Sc3ZnAl3Si2 [P-62m] by LDA → heat of formation -0.63 eV per atom
PtTe [Cmcm] by r²SCAN → volume 22.3 Å^3/atom [measured: PtTe (P63/mmc): volume = 19.93 Å³/atom (diffraction)]
Cu3Fe4CmO12 [Im-3] by r²SCAN+U → Vzz(Cu) -13.2 ×10²¹ V/m², (Vxx − Vyy)/Vzz at the Cu site 0.27, Cu NQCC (absolute value) 70.1 MHz, max. NQR freq. (Cu) 35.5 MHz, Vzz(Fe) -0.56 ×10²¹ V/m², (Vxx − Vyy)/Vzz at the Fe site 0.00
BaInAlTe4 [P4/nbm], at T = 600 K by r²SCAN+rVV10 → median phonon MFP for thermal transport 17 nm, median phonon group velocity (heat-carrying modes) 1.5 km/s, median heat-carrier lifetime 10 ps
YScAg4 [C2/m] by r²SCAN → shear modulus of elasticity 35.6 GPa, modulus of elasticity 94.3 GPa, ν 0.32, calculated density 7.86 g/cm³, bulk modulus of elasticity 88.5 GPa, universal anisotropy index (5G_V/GR + KV/KR − 6) 1.5
Hf2Ni2GaBi [I-42d], conduction-band electrons by HSE06 + spin-orbit coupling → Seebeck coefficient α for a doping density of 1e+18/cm³ at 300 K -447 uV/K, Seebeck coefficient α for a doping density of 1e+19/cm³ at 300 K -260 uV/K, Seebeck coefficient α for a doping density of 1e+20/cm³ at 300 K -130 uV/K, Seebeck coefficient α for a doping density of 1e+21/cm³ at 300 K -35 uV/K
Ag3AsS4 [Pmn21], Er on Ag's site, site 2a at 0 0.15 0, in the growth that favours it most by r²SCAN with HSE06 band edges (remark: further charges may be stable) → charge-state +2 formation energy (EF at the VB maximum) 0.30 eV, charge-state +1 formation energy (EF at the VB maximum) 1.37 eV, charge-state 0 formation energy (EF at the VB maximum) 2.19 eV
GaNbO4 [P2/c] by SevenNet-l3i5 (machine-learned potential) → heat of formation -2.24 eV per atom
zinc-blende Ge0.5Si0.5 [F-43m] by an optimally tuned hybrid (PBE-based, with a spin-orbit correction) → theoretical energy difference ΔEg between the smallest direct and fundamental band gaps using the optimally tuned (OT) hybrid 1.36 eV
Ba2Pt3Zn5 [Ibam] by r²SCAN → Vzz(Ba) 1.30 ×10²¹ V/m², Ba NQCC (absolute value) 7.42 MHz, max. NQR freq. (Ba) 3.75 MHz
CdBeS2 [I-42d], lithium-for-beryllium substitution (Li(Be)) by HSE06 → (+1/-1) CTL above the VBM 0.45 eV, (+1/-1) CTL below the CBM 3.07 eV
Ag2CdGeS4 [Pmn21], S 2p3/2 core level by HSE06 → binding energy below the valence band edge 160.81 eV
fluorite americium dioxide by r²SCAN → shear modulus of elasticity 70.1 GPa, modulus of elasticity 187 GPa, ν 0.34, calculated density 11.7 g/cm³, bulk modulus of elasticity 192 GPa, universal anisotropy index (5G_V/GR + KV/KR − 6) 0.97 [measured: density = 11.68 g/cm³ (cubic, 298 K), bulk modulus = 205 GPa]
BiTi4S8 [C2] by r²SCAN shifted to the HSE06 gap → index of refraction at 589 nm along a principal axis tilted 6° from a 2.90, refractive index n for 589 nm light polarised almost normal to the a–b plane 2.93, RI at 589 nm (along b) 4.14
TaRuAu [I4mm] by r²SCAN → reflectivity at 450 nm 57 %, reflectivity at 550 nm 58 %, reflectivity at 633 nm 54 %, reflectivity at 650 nm 53 %
BaLaMg10 [Pmmm] by r²SCAN → Vzz(Ba) -1.73 ×10²¹ V/m², (Vxx − Vyy)/Vzz at the Ba site 0.87, Ba NQCC (absolute value) 9.87 MHz, max. NQR freq. (Ba) 5.52 MHz, Vzz(La) 1.15 ×10²¹ V/m², (Vxx − Vyy)/Vzz at the La site 0.69
ordered Ta0.5Nb0.5S2 [R3m] by r²SCAN → theoretical E_gap 0.00 eV
HfRuGa [P-62m] by r²SCAN → Ga NQCC (absolute value) 20.6 MHz, max. NQR freq. (Ga) 10.6 MHz
TaPt3(100) slab [P21/m] by r²SCAN → work function Φ 5.18 eV
silicon ditelluride [Ibam] by r²SCAN+rVV10 shifted to the HSE06 gap → n∞ 2.80, clamped-ion dielectric permittivity ε(∞) 7.83, index of refraction n for 589 nm light 3.27, long-wavelength birefringence 0.435, birefringence at 589 nm 0.638, lowest photon energy with direct absorption coefficient α_dir ≥ 1 μm⁻¹ 1.81 eV
BaLaBi2S6 [P21/c] by r²SCAN+rVV10 → energy separation ΔE to the next valence band 0.00 eV
Ag3TiF7 [R3m] by r²SCAN (remark: signs depend on the cell's orientation) → piezoelectric stress constant (e15) 0.05 C m⁻², piezoelectric stress constant (e22) -0.25 C m⁻², piezoelectric stress constant (e31) 0.02 C m⁻², piezoelectric stress constant (e33) 0.17 C m⁻²
monoclinic hafnium oxide, vacancy-tungsten pair (V(O)–W(Hf)) by PBE0 (remark: some electrons of W_Hf–v_O(-3) may be the host's own) → (-2/-3) CTL above the VBM 5.38 eV
MgGa2Bi [P4/mmm] by r²SCAN → lightness in the CIE L*a*b* color space 89, CIELAB a* 1, colour coordinate b* -2, C* 3